Simulation summary

Yb6Cl13 (C2/c) by r2SCAN => formation energy from the elements -2.66 eV atom⁻¹
monoclinic K3LiU2Se6 (No. 12) by r2SCAN+rVV10 => formation energy from the elements -1.58 eV atom⁻¹
tetragonal TbPtIn5 (No. 123) by r2SCAN+rVV10 => formation energy from the elements -0.56 eV atom⁻¹
rhombohedral SrMn3(CO3)4 (No. 155) by r2SCAN+U => formation energy from the elements -2.01 eV atom⁻¹
CuYGe (P63mc) by AM05 => formation energy from the elements -0.73 eV atom⁻¹
cubic SrCaMnWO6 (No. 216) by r2SCAN+U => formation energy from the elements -2.69 eV atom⁻¹
hexagonal Ni6SnSb (No. 187) by r2SCAN => formation energy from the elements -0.11 eV atom⁻¹
monoclinic La6Ti2O5S8 (No. 11) by r2SCAN => formation energy from the elements -2.87 eV atom⁻¹
tetragonal MgMnNi4Au2N2 (No. 139) by HSE06 (remark: not the ground state; doubtful) => formation energy from the elements -0.30 eV atom⁻¹
cubic AlPd3 (No. 221) by RPA@PBEsol (remark: doubtful: it includes the strain energy of another functional's geometry) => formation energy from the elements -0.64 eV atom⁻¹
Mo2CrNiN (P4/mmm) by MACE-MPA-0 (machine-learned potential) => formation energy from the elements -0.13 eV atom⁻¹
hexagonal CsCu2Au3 (No. 191) by r2SCAN => formation energy from the elements -0.06 eV atom⁻¹
B1 MnO by revPBE => formation energy from the elements -1.22 eV atom⁻¹ [expt.: formation enthalpy -1.996 eV/atom (powder, tabulated thermochemical value)]
rhombohedral Co2NiAu6Ga6 (No. 146) by r2SCAN => formation energy from the elements -0.05 eV atom⁻¹
tetragonal Cs2Yb2SbP (No. 99) by r2SCAN+rVV10 => formation energy from the elements -0.96 eV atom⁻¹
rhombohedral KCuRu2O8 (No. 148) by r2SCAN => formation energy from the elements -0.98 eV atom⁻¹